Calculations on Li$_{6}$Pb$_{2}$O$_{7}$ in P$\bar{1}$ with HSE06 hybrid DFT yield a calculated band gap of 2.81 eV.

With HSE06 hybrid DFT, we obtain for manganese substituting for tantalum (MnTa) in NaTa$_{3}$O$_{8}$ in Ibam (on the 8j site with fractional coordinates 0.24, 0.26, 0) a transition level above valence band (+2/0) of 0.40 eV, a transition level below conduction band (+2/0) of 3.83 eV, a transition level above valence band (0/-1) of 0.70 eV, a transition level below conduction band (0/-1) of 3.54 eV, a transition level above valence band (-1/-2) of 1.94 eV and a transition level below conduction band (-1/-2) of 2.29 eV.

With r2SCAN meta-GGA, we obtain for Ta$_{3}$CoN in P$\bar{1}$ a bulk modulus of 257 GPa.

With r2SCAN+U+rVV10, we obtain for Pb$_{2}$Cu$_{10}$O$_{4}$(SeO$_{3}$)$_{4}$Cl$_{7}$ in Cm a net spin moment (with spin-orbit coupling) of 2.99 μB per formula unit.

Calculations on Rb$_{2}$Pb$_{2}$S$_{3}$ in C2/c with r2SCAN+rVV10 yield a band centre from the valence band top (filled shells, S 3p) of -1.56 eV.

With r2SCAN meta-GGA, we obtain for the (100) face of Cu$_{2}$ZnSiTe$_{2}$Se$_{2}$ in C2 (terminated by a half layer of Cu over Te) a tensile surface stress averaged over directions of 0.0 N/m.

With WC, we obtain for PbGe$_{3}$SSe$_{3}$ in Cm a calculated smallest direct gap of 0.451 eV.

Calculations on Cr3Si-type Mo$_{3}$Si with r2SCAN meta-GGA yield a plasma frequency of 5.77 eV, a rms Fermi velocity of 6.45 ×10⁵ m/s and a resistivity times mean free path of 9.70 ×10⁻¹⁶ Ω m².

Calculations on La$_{6}$P$_{2}$Se$_{3}$S in C2/m with r2SCAN+rVV10 yield an elastic constant (C11) of 175 GPa, an elastic constant (C12) of 26.1 GPa, an elastic constant (C13) of 32.0 GPa, an elastic constant (C22) of 134 GPa, an elastic constant (C23) of 75.0 GPa and an elastic constant (C33) of 125 GPa.

Calculations on Mn2CoPt8 in C2/m with r2SCAN meta-GGA yield a nearest neighbours (Mn–Pt) of 2.69 Å, a nearest neighbours (Co–Pt) of 2.70 Å and a nearest neighbours (Pt–Pt) of 2.71 Å.

With r2SCAN meta-GGA, we obtain for LaAu$_{5}$Si$_{2}$ in Immm an electrons per atom (filled shells, La 5d) of 2.1, a band centre from the Fermi level (filled shells, La 5d) of -2.95 eV, an electrons per atom (filled shells, La 4f) of 0.2, a band centre from the Fermi level (filled shells, La 4f) of -2.20 eV, an electrons per atom (filled shells, Au 5d) of 9.6 and a band centre from the Fermi level (filled shells, Au 5d) of -5.09 eV.

Calculations on RhNiAl$_{2}$ in Cmmm with optPBE-vdW (remark: without LO-TO splitting) yield a highest zone-center phonon of 340 cm⁻¹.

With r2SCAN+rVV10, we obtain for Ca2LaScSe4 in P2/m a calculated band gap of 0.00 eV.

With HSE06+D3(BJ), we obtain for Ti$_{2}$Pt$_{2}$S$_{6}$TeSe in Cm a formation energy of -0.95 eV per atom.

Calculations on ZrCoPtZn in F$\bar{4}$3m with r2SCAN meta-GGA yield an interband ε2 (0.5 eV) of 66, an interband ε2 (0.75 eV) of 28, an interband ε2 (1 eV) of 18, an interband ε2 (1.25 eV) of 17, an interband ε2 (1.5 eV) of 18 and an interband ε2 (2 eV) of 19.

With r2SCAN+U, we obtain for CuB2O4 in P42/mnm a volume of 8.2 Å³ per atom. As measured, CuB2O4 (I-42d) has a volume of 8.90 Å³/atom (diffraction).

Calculations on Cu$_{3}$Nb$_{2}$O$_{8}$ in P$\bar{1}$ with r2SCAN meta-GGA yield an isochoric specific heat at 298 K of 0.490 J/(g K).

With r2SCAN meta-GGA, we obtain for In2O(TeO3)2 in C2/c a mean Bader basin volume (In) of 12.3 Å³, a mean Bader basin volume (Te) of 19.3 Å³ and a mean Bader basin volume (O) of 15.4 Å³.

Calculations on FeNi$_{5}$P in P4/mmm with r2SCAN meta-GGA yield a shear modulus of 97.4 GPa, a Young's modulus of 253 GPa, a Poisson ratio of 0.30, a density of 8.05 g/cm³, a hydrostatic bulk modulus of 208 GPa and a universal anisotropy index of 0.30.

Calculations on Cs3Mn2I8 in R-3m with HSE06 hybrid DFT yield a calculated band gap of 0.00 eV.

Calculations on a neutral In vacancy in HfCoPtIn in R3m (32-atom cell) with DFT (PBEsol) yield a mean outward shift of the defect site's first shell of neighbours of -0.083 Å and a largest shift of a host atom of 0.096 Å.

With DFT (PBEsol), we obtain for the (101) surface of Ag3Cu7 in P4/mmm (11.2 Å film) (remark: doubtful) a density of states within about 0.2 eV of the Fermi level of 0.283 states/eV per atom.

With r2SCAN+rVV10 shifted to the HSE06 gap, we obtain for Ba2MgS3 in Pnma a refractive index at long wavelengths of 2.14, an electronic permittivity of 4.56, a refractive index at 589 nm of 2.22, a birefringence at long wavelengths of 0.008, a birefringence at 589 nm of 0.008 and a Abbe number of 19.

With r2SCAN meta-GGA, we obtain for ScPd$_{9}$In$_{2}$ in P4/mmm a bulk modulus of 160 GPa.